Computed values

HSE06@PBE gives BaC2 [C2/c] a calculated electronic band gap of 3.32 eV.

GGA-PBEsol predicts that akimotoite (magnesium metasilicate) (external pressure of 6 GPa) has an elastic stiffness c33 of 387.3 GPa, an elastic stiffness c44 of 116.2 GPa, a Poisson's ratio (Voigt–Reuss–Hill average) of 0.253, a longitudinal wave velocity of the polycrystalline aggregate of 10.28 km s⁻¹, a v_t (polycrystal) of 5.914 km s⁻¹ and a θ_D^el of 954.8 K. In the lab, MgSiO3 (R-3) at ambient pressure shows a Debye temperature of 943 K (from elastic constants, from the density and sound velocities measured by Weidner and Ito). In the lab, MgSiO3 (akimotoite, R-3) at ambient pressure shows a Poisson's ratio of 0.24. In the lab, MgSiO3 (ilmenite structure, R-3) at ambient pressure shows a C33 of 382 GPa (298 K). In the lab, MgSiO3 (ilmenite, R-3) at ambient pressure shows a C44 of 106 GPa (single crystal), a longitudinal speed of sound of 10.1 km/s (298 K, isotropic average from elastic moduli) and a transverse speed of sound of 5.89 km/s (298 K, isotropic average from elastic moduli).

r²SCAN gives KAuSb [Pmmn] a net spin moment of 0.00 μ_B/atom.

r2SCAN+rVV10 predicts that Ba2MgCl6 [I4/mmm] has a net spin moment of 0.00 μ_B/atom.

r²SCAN gives rhombohedral scandium zirconium phosphide ScZrP2 [R-3m] a crystallographic density D_x of 4.43 g/cc, a cohesion energy of 5.75 eV per atom and a Fermi-level density of states of 0.384 per eV per atom.

r2SCAN+rVV10, averaged at 300 K gives cubic GeIBr [F-43m] an average effective mass of holes of 2.127 m₀.

self-consistent phonons (a learned potential corrected by r2SCAN, on DFT's structure as the potential relaxed it when warm) gives tetragonal barium zinc nitride BaZn2N2 [I4/mcm] (temperature: 300) a static frequency of the lowest Γ-point optical phonon at 300 K from SCPH with an r2SCAN-corrected potential of -14 cm⁻¹, an anharmonicity score σ^A at 300 K from SCPH using an r2SCAN-corrected MLIP of 0.35 and a V(300 K) from SCPH with an ML potential corrected to r²SCAN of 17.79 Å³ per atom.

HSE predicts that β-BaCu2S2 has a calculated minimum direct band gap of 1.42 eV. In the lab, BaCu2S2 (α, Pnma) shows a band gap of 2.3 eV.